Compound, Space group, Functional, Result, measured
orthorhombic hafnium digermanide, "Cmcm, no. 63", "the Boltzmann equation for a metal (on r2SCAN's electron-phonon coupling, with PBEsol's spin-orbit correction)", "electron MFP at 300 K (r²SCAN, incl. SOC correction if any) 9.1 nm; phonon contribution to the electrical resistivity at 300 K 29.16 μΩ·cm; 300 K resistivity of 8-nm-wide square nanowires from r2SCAN, corrected for spin-orbit interaction where applicable 43.0 μΩ·cm; electron transport relaxation time τtr at 300 K (Drude model, r2SCAN, incl. any SOC correction) 13.1 fs; resistivity anisotropy ρ_max/ρ_min (r2SCAN, with any spin-orbit correction) 3.19; r2SCAN electron-phonon resistivity at 300 K in the lowest-resistivity direction, including any SOC correction 22.17 μΩ·cm", "resistivity 170 μΩ cm (polycrystal, 293 K, four-probe)"
hexagonal DyCd2, "P6/mmm, no. 191", "phonons alone in r2SCAN, at 300 K", "electron MFP at 300 K (r²SCAN, incl. SOC correction if any) 4.7 nm; phonon contribution to the electrical resistivity at 300 K at the r2SCAN level, with any spin-orbit coupling (SOC) correction included 29.03 μΩ·cm", -
hexagonal PtAg, "P-6m2, no. 187", "the Boltzmann equation for a metal (on r2SCAN's electron-phonon coupling, with PBEsol's spin-orbit correction)", "electron MFP at 300 K (r²SCAN, incl. SOC correction if any) 18.4 nm; phonon contribution to the electrical resistivity at 300 K 5.93 μΩ·cm; 300 K resistivity of 8-nm-wide square nanowires from r2SCAN, corrected for spin-orbit interaction where applicable 11.0 μΩ·cm; electron transport relaxation time τtr at 300 K (Drude model, r2SCAN, incl. any SOC correction) 19.5 fs; resistivity anisotropy ρ_max/ρ_min (r2SCAN, with any spin-orbit correction) 1.31; r2SCAN electron-phonon resistivity at 300 K in the lowest-resistivity direction, including any SOC correction 5.46 μΩ·cm", -